With DFT (r2SCAN), we obtain for BaUO3 [Pnma] a formation energy of -3.4 eV/atom. In experiments on BaUO3 (phase not stated), the formation enthalpy is -1690 kJ/mol (298.15 K, adopted value, derived from oxygen-rich BaUO3+x samples, solution calorimetry). Calculations on HfZrN2 [P63/mmc, no. 194] (spin-paired calculation) with DFT (r2SCAN) yield a formation energy of -1.9 eV/atom. Calculations on SnSiGe2 [P-4m2, no. 115] with rSCAN yield a formation energy of 0.1 eV/atom. With DFT-PBE, we obtain for AuIn2Sn [P-6m2, no. 187] a formation energy of 0.0 eV/atom. With DFT-PBEsol, we obtain for NaBaIrH6 [F-43m, no. 216] a formation energy of -0.6 eV/atom. Calculations on CrN [P63mc, no. 186] with DFT-PBE yield a formation energy of -0.5 eV/atom. In the lab, CrN (Fm-3m) shows a formation enthalpy of -117.88 kJ/mol (298 K). Calculations on Ca2MgPd2 [Immm] with DFT (r2SCAN) yield a formation energy of -0.7 eV/atom. With DFT-PBE, we obtain for TaIrGe [Pnma, no. 62] a formation energy of -0.4 eV/atom. With DFT (r2SCAN), we obtain for LaRhPtGeSi [P4/nmm, no. 129] a formation energy of -1.1 eV/atom. Calculations on HfOsSi [P-62m, no. 189] with rev-vdW-DF2 yield a formation energy of -0.8 eV/atom. With DFT (r2SCAN), we obtain for BaAgRuO5 [Imma, no. 74] a formation energy of -1.4 eV/atom. Calculations on La2CuSb2 [P-4m2, no. 115] with r²SCAN+rVV10 yield a formation energy of -1.1 eV/atom. With r²SCAN+rVV10, we obtain for Na(H2SO4)(HSO4) [P1] a formation energy of -1.4 eV/atom. With rSCAN, we obtain for Nb6InPt [P-4m2, no. 115] (2/2 superlattice) (remark: doubtful: it includes the strain energy of another functional's geometry) a formation energy of -0.2 eV/atom. With r²SCAN+rVV10, we obtain for SrAu2GeS4 [P-421c] a formation energy of -0.8 eV/atom. With r²SCAN+U, we obtain for Li3Fe2O5 [C2/m] a formation energy of -1.9 eV/atom. With DFT (LDA), we obtain for Ag3Cu3Sn2 [Pmm2] a formation energy of 0.0 eV/atom. With r²SCAN+U, we obtain for Ni3TeO6 [R-3, no. 148] a formation energy of -1.2 eV/atom. When Ni3TeO6 (R3) is measured, the formation enthalpy is -1265 kJ/mol (powder, 298 K, transpiration vapour pressure). Calculations on LiZnSi [P63/mmc, no. 194] with DFT (r2SCAN) yield a formation energy of -0.1 eV/atom. With DFT (r2SCAN), we obtain for Mg3PdPt4 [Pbam, no. 55] a formation energy of -0.7 eV/atom. With DFT (r2SCAN), we obtain for Na2SeO4 [Fd-3m] a formation energy of -1.4 eV/atom. In the lab, Na2SeO4 (Fddd) shows a formation enthalpy of -1066 kJ/mol (powder). With DFT (r2SCAN), we obtain for MnFeGaO4 [Imma, no. 74] a formation energy of -1.9 eV/atom. Calculations on CsCo2O4 [I4/mmm, no. 139] with r²SCAN+U yield a formation energy of -1.1 eV/atom. With DFT (r2SCAN), we obtain for cubic ZrO2 [Fm-3m] (remark: doubtful: it includes the strain energy of another functional's geometry) a formation energy of -3.7 eV/atom. When ZrO2 (P21/c) is measured, the formation enthalpy is -1101 kJ/mol (at 298.15 K).